{"formula": "Ba₂AuP", "sg": "R3m", "xc": "PET-OMat-S (machine-learned potential)", "stiffness matrix element C44 [GPa]": 12.15, "VRH Poisson's ratio": 0.285, "longitudinal acoustic velocity (polycrystalline average) [km/s]": 2.745, "transverse acoustic velocity vT in polycrystalline form [km/s]": 1.505, "θD^el [K]": 148.6}
{"formula": "digallium pentatelluride (Ga₂Te₅)", "sg": "I4/m", "case": "(310) surface", "xc": "r²SCAN", "specific surface energy [J/m²]": 0.25}
{"formula": "Rb₂SbSeCl₅", "sg": "I4mm", "case": "under +1.12% shear between [110] and [001]", "xc": "GGA-PBEsol", "strain energy per atom [meV/atom]": 0.088, "shear component of the stress tensor [GPa]": 0.087}
{"formula": "LuBi(BO3)2", "sg": "R-3", "case": "Sn on Bi's site, in the growth that favours it most", "xc": "r2SCAN with HSE06 band edges", "ΔHf (EF = E_VBM + Eg/2) [eV]": 1.39}
{"formula": "MoMnAs₂(011) surface", "sg": "Pmn2₁", "case": "top layer As, then As and 2 Mn and, on the other side, top layer As, then As and 2 Mo", "xc": "r²SCAN", "mean surface energy γ [J/m²]": 1.12, "average isotropic surface stress (positive = tensile) [N/m]": 2.1}
{"formula": "C₂₀H₂₆N₄", "sg": "P-1", "xc": "r2SCAN+rVV10", "bulk modulus divided by modulus of rigidity": 2.40, "longitudinal sound velocity [km/s]": 3.93, "sound velocity vT (shear mode) [km/s]": 2.03, "average sound velocity [km/s]": 2.28, "θ_Debye [K]": 334, "κ_min [W/m-K]": 1.1}
{"formula": "Ca2Ag7Al3", "sg": "P2/m", "xc": "r²SCAN", "ε1 at 633 nm": -11, "imaginary relative permittivity (2nk) at 633 nm": 8.8}
{"formula": "SrCdBiF", "sg": "P4/nmm", "case": "+2% uniaxial strain along [110], other dimensions held", "xc": "r2SCAN+D3(BJ)-ATM", "strain energy per atom [meV/atom]": 2.124, "σ_uniaxial (tensile > 0) [GPa]": 1.365}
{"formula": "ZrPd₅Sn", "sg": "P4/mmm", "xc": "r²SCAN", "average Bader charge of Zr [e]": 1.83, "average Bader charge of Pd [e]": -0.50, "average Bader charge of Sn [e]": 0.67}
{"formula": "Y₂ScInS₆", "sg": "R3", "case": "Sn-for-In substitution (Sn_In), optimal growth conditions for forming the defect", "xc": "r2SCAN with HSE06 band edges", "ΔHf (EF = E_VBM + Eg/2) [eV]": 0.04}
{"formula": "Ti3V2O9", "sg": "C2/c", "case": "at 300 K", "xc": "r2SCAN+U", "cubic anharmonic force as a percentage of the harmonic force at classical thermal displacements": 15, "four-phonon scattering as a percentage of all scattering of heat-carrying phonons": 7, "percentage contribution of tunneling to thermal conductivity": 15}
{"formula": "ordered GeSe₀.₅S₀.₅", "sg": "P2₁/m", "case": "temperature: 600 K", "xc": "r2SCAN+rVV10", "lattice thermal conductivity [W/m-K]": 2.0, "lattice thermal conductivity without isotope scattering [W/m-K]": 2.1, "κL at 100 nm grain size [W/m-K]": 1.7, "lattice heat diffusivity [mm²/s]": 1.1, "volumetric heat capacity at constant volume [MJ/(m³ K)]": 1.83, "heat-capacity-weighted phonon–phonon linewidth in per cent of frequency": 3.1}
{"formula": "C15 TaV₂", "sg": "Fd-3m", "xc": "LDA", "stiffness matrix element C33 [GPa]": 284, "stiffness matrix element C44 [GPa]": 31.4, "stiffness matrix element C66 [GPa]": 31.4}
{"formula": "TbRh₃Be₂", "sg": "P6/mmm", "xc": "r²SCAN", "mass density [g/cm³]": 9.58, "formation energy ΔEcp relative to the most competing phases [meV/atom]": 14, "density of states at the Fermi energy [per eV per atom]": 0.49}
{"formula": "Mo₃Co₂Cu₃", "sg": "R32", "xc": "MACE-MPA-0 (machine-learned potential)", "cell volume per atom [A^3/atom]": 13.3}
{"formula": "AlPSe₃S", "sg": "P1", "xc": "r2SCAN+rVV10", "C24 [GPa]": 0.9, "C25 [GPa]": -0.5, "C26 [GPa]": 2.5, "C34 [GPa]": -1.7, "C35 [GPa]": 2.4, "C36 [GPa]": -1.1}
{"formula": "Ba₅Nb₄O₁₅", "sg": "P-3m1", "xc": "r²SCAN", "cell volume per atom [A^3/atom]": 14.4, "observed": "volume 14.28 Å³/atom (298 K, diffraction)"}
{"formula": "FePdPt2O6", "sg": "Cmmm", "case": "at 600 K", "xc": "r2SCAN+U", "cubic anharmonic force as a percentage of the harmonic force at classical thermal displacements": 17, "four-phonon scattering as a percentage of all scattering of heat-carrying phonons": 12, "percentage contribution of tunneling to thermal conductivity": 2}
{"formula": "WP₃O₉", "sg": "Cc", "xc": "HSE06", "calculated direct band gap [eV]": 3.61}
{"formula": "Mg₂NbO₂F₃", "sg": "P2/m", "xc": "r²SCAN", "bulk modulus B0 [GPa]": 125}
{"formula": "niobium trisulfide (NbS₃)", "sg": "P2₁/m", "xc": "r2SCAN+rVV10", "average atomic basin volume of niobium from Bader analysis [Å3]": 11.6, "average atomic basin volume of sulfur from Bader analysis [Å3]": 20.4}
{"formula": "VAg₂Au₈", "sg": "P-1", "xc": "r²SCAN", "magnetic moment per atom [μB per atom]": 0.00}
{"formula": "InTi₃Se₆", "sg": "R-3", "xc": "r2SCAN+rVV10", "λ at the reflectance dip [nm]": 520, "dip reflectance [%]": 24}
{"formula": "YPd₄In₈", "sg": "I4/mmm", "xc": "r²SCAN", "DOS at EF [per eV per atom]": 0.31}